* Hf3SSe4Te (P3m1), +1% uniaxial strain along [11-20], other dimensions held: rVV10 (remark: without LO-TO splitting) highest Γ-point phonon frequency 278 1/cm
* GaAl2P2N (Imm2): DFT-r2SCAN (remark: without LO-TO splitting) highest Γ-point phonon frequency 542 1/cm
* Cd1 Na4 P2 (R-3m): r2SCAN+rVV10 (remark: without LO-TO splitting) highest Γ-point phonon frequency 354 1/cm
* Mg1 Se2 Zn1 (P3m1): PBEsol+D3 (remark: without LO-TO splitting) highest Γ-point phonon frequency 312 1/cm
* Ta3N5 (Cmcm): DFT-r2SCAN (remark: without LO-TO splitting) highest Γ-point phonon frequency 897 1/cm; vs experimental value: Ta3N5 (orthorhombic Ta3N5, Cmcm): highest zone-centre phonon = 910 cm⁻¹ (film, 300 K, Raman spectroscopy)
* CsCl-type ErCd: DFT-r2SCAN (remark: without LO-TO splitting) highest Γ-point phonon frequency 113 1/cm
* Cl4 Co1 N1 O3 Rb3 (Pnma): r2SCAN+U (remark: without LO-TO splitting) highest Γ-point phonon frequency 1420 1/cm
* Mo2RuIr5Al4 (I4/mmm), -0.8% uniaxial strain along [100]: DFT-PBEsol (remark: without LO-TO splitting) highest Γ-point phonon frequency 389 1/cm
* Au5InF8 (I-4m2): SevenNet-0 (machine-learned potential) (remark: without LO-TO splitting) highest Γ-point phonon frequency 386 1/cm
* CsZn4BiAs2 (P4/mmm), at 0.5 GPa: PET-OMAD-S (machine-learned potential) (remark: without LO-TO splitting) highest Γ-point phonon frequency 223 1/cm
* Fe1 Na1 S3 (R-3), under biaxial strain of +2% in the (0001) plane, other dimensions fixed: DFT-PBEsol (remark: without LO-TO splitting) highest Γ-point phonon frequency 414 1/cm
* cubic cadmium peroxide: DFT-PBEsol (remark: without LO-TO splitting) highest Γ-point phonon frequency 865 1/cm
* Bi2 O1 S2 (Cmc2_1): DFT-r2SCAN (remark: without LO-TO splitting) highest Γ-point phonon frequency 466 1/cm
* C4 Si2 Ti1 W1 (P3m1): DFT-PBEsol (remark: without LO-TO splitting) highest Γ-point phonon frequency 761 1/cm
* In2Ga3As5 (I-4m2): DFT-r2SCAN (remark: without LO-TO splitting) highest Γ-point phonon frequency 266 1/cm; vs experimental value: In0.4Ga0.6As (alloy, F-43m): highest zone-centre phonon = 260 cm⁻¹ (far-infrared reflectivity)
* Ag1 Pd1 Y2 (P4/mmm), (110) biaxial strain, ε = -1%: DFT-HSE06 (remark: without LO-TO splitting) highest Γ-point phonon frequency 174 1/cm
* Al1 F6 Fr2 Na1 (Fm-3m): PET-MAD-S 1.6 (machine-learned potential) (remark: without LO-TO splitting) highest Γ-point phonon frequency 482 1/cm
* Ge1 Pb5 Sn2 (Cmm2), under biaxial strain of +3% in the (001) plane, other dimensions fixed: DFT-PBEsol (remark: without LO-TO splitting) highest Γ-point phonon frequency 168 1/cm
* Pb2MgSnTe4 (R3m), +2% biaxial strain in the (11-20) plane: DFT-HSE06 (remark: without LO-TO splitting) highest Γ-point phonon frequency 202 1/cm
* As2 Ga4 In1 Sb3 (R3m), -1.5% strain applied along the [0001] axis: DFT-PBEsol (remark: without LO-TO splitting) highest Γ-point phonon frequency 254 1/cm
* Ge1 Pd1 Ti1 (P-62m), -1% strain applied along the [11-20] axis: PET-OMat-S (machine-learned potential) (remark: without LO-TO splitting) highest Γ-point phonon frequency 249 1/cm
* Mg1 Ru2 Ta1 (P4/mmm): SevenNet-0 (machine-learned potential) (remark: without LO-TO splitting) highest Γ-point phonon frequency 264 1/cm
* Zr5CN4 (P-6m2): MACE-MPA-0 (machine-learned potential) (remark: without LO-TO splitting) highest Γ-point phonon frequency 498 1/cm
* BaSnS3 (Pnma): r2SCAN+rVV10 (remark: without LO-TO splitting) highest Γ-point phonon frequency 333 1/cm
* h-boron nitride, +4.5% [1-100]/[0001] shear strain: GFN1-xTB (tight binding) (remark: doubtful: the differences between the cells may be largely numerical noise or rounding; without LO-TO splitting) highest Γ-point phonon frequency 1254 1/cm; vs experimental value: unstrained BN (hexagonal, P63/mmc): highest zone-centre phonon = 1370 cm⁻¹ (Lorentz oscillator parameters from literature infrared data)
* Co1 Ni7 (Fm-3m): EAM (force field) (remark: without LO-TO splitting) highest Γ-point phonon frequency 322 1/cm
* WZ aluminum arsenide, -2% strain applied along the [0001] axis: DFT-PBEsol (remark: without LO-TO splitting) highest Γ-point phonon frequency 365 1/cm; vs experimental value: unstrained AlAs (zinc blende, F-43m): highest zone-centre phonon = 363 cm⁻¹ (Raman)
* Ag2 Ga1 In1 Se4 (I-42m): SevenNet-l3i5 (machine-learned potential) (remark: without LO-TO splitting) highest Γ-point phonon frequency 220 1/cm
* Au1 Ca2 (Cmce), +1% uniaxial deformation along [100], cell otherwise fixed: PET-OMat-S (machine-learned potential) (remark: without LO-TO splitting) highest Γ-point phonon frequency 166 1/cm
* Rh2 Sc3 Ti1 (P4mm): DFT-PBEsol (remark: without LO-TO splitting) highest Γ-point phonon frequency 273 1/cm
* Co1 Cu1 Ti1 Zn1 (F-43m): DFT-HSE06 (remark: without LO-TO splitting) highest Γ-point phonon frequency 276 1/cm
* half-Heusler LiAlGe: DFT-r2SCAN (remark: without LO-TO splitting) highest Γ-point phonon frequency 346 1/cm